Simulation summary

YMg5 [P-62m] / r2SCAN meta-GGA / formation enthalpy: 0.0 eV/atom
AcZnAl3 [I4mm] / r2SCAN meta-GGA / density of states at the Fermi level with spin-orbit coupling: 0.25 per eV per atom
Y4ZrP5 [I4/mmm] / r2SCAN meta-GGA / electric field gradient V_zz at Zr: -7.48 ×10²¹ V/m² / EFG asymmetry parameter η at the Zr site: 0.00 / magnitude of C_Q(Zr): 31.8 MHz / highest-frequency Zr NQR line: 9.55 MHz
indium (In) [R-3m] / r2SCAN meta-GGA / unscreened intraband plasma energy: 9.81 eV / minimum principal-axis bare plasma energy ħω_p,min: 9.13 eV / lowest plasmon energy: 11.03 eV / onset of interband transitions: 0.52 eV / −Re(ε)/Im(ε) at a wavelength of 633 nm: 0.67 / solar energy absorption of an opaque layer: 16 %; vs expt.: In (I4/mmm): plasma energy = 10.9 eV (unrestricted Drude plus two-Lorentz fit)
CrCo2Pt9 [P4/mmm] / r2SCAN meta-GGA / net magnetization: 0.0 μB per atom
Fe2Co3Ge [P-3m1], (01-12) face / r2SCAN meta-GGA / γ_surf: 2.2 J m⁻²
RbIO2F2 [Pca21] / r2SCAN meta-GGA / single-axis rms displacement u_rms (Rb, 298 K): 0.166 Å / single-axis rms displacement u_rms (I, 298 K): 0.136 Å / single-axis rms displacement u_rms (O, 298 K): 0.189 Å / single-axis rms displacement u_rms (F, 298 K): 0.202 Å
Sr2LaY2Se4I2 [R-3m] / r2SCAN+rVV10 / shear modulus: 16 GPa / Young modulus: 43 GPa